Computed values

According to DFT (r2SCAN), K2MnP in P4/nmm has a maximum local magnetic moment of 3.77 Bohr magnetons, a μ_0M of 0.00 T, a magnitude of the spin polarization at the Fermi level of 0.0 % and an energy of the lowest non-ferromagnetic order relative to the ferromagnetic state of -404 meV per magnetic atom. At the DFT-PBEsol level, wurtzite ZnS in P63mc (+0.5% uniaxial strain along [0001]) shows a K_0 of 79 GPa. Experimentally, unstrained ZnS (P63mc) has a bulk modulus of 76 GPa (single crystal). According to DFT (r2SCAN), beryllium (Be) in P63/mmc, #194 (-2.4% uniaxial deformation along [0001]) has an electronic DOS in a window of about ±0.2 eV centered on the Fermi energy of 0.061 states/eV per atom, a direction-averaged Drude plasma frequency of 6.287 eV, a free-carrier plasma energy in the ab plane of 6.728 eV, a c-axis unscreened plasma energy of 5.297 eV, a direction-averaged ρλ of 16.93 10⁻¹⁶ Ω m² and a product of resistivity and electron mean free path in the ab plane of 15.18 10⁻¹⁶ Ω m². At the DFT-PBE level, beta-AlGaO3 shows an atomic volume of 10.2 A^3/atom. According to optB86b-vdW, GaLiP2S6 in P312, #149 has a formation energy per atom of -0.56 eV/atom. According to PBEsol on HSE06 bands with spin–orbit coupling, cubic boron arsenide has an orientation-averaged electron mobility at 300 K of 1358 cm²/(V s) and a μ_h (300 K, directional average) of 2146 cm²/(V s). According to DFT-PBE, bcc niobium (remark: doubtful) has an electronic DOS in a window of about ±0.4 eV centered on the Fermi energy of 1.404 states/eV per atom. At the revPBE level, Ge3Si3N8 in R-3m shows an electron effective mass of 0.33 m_0.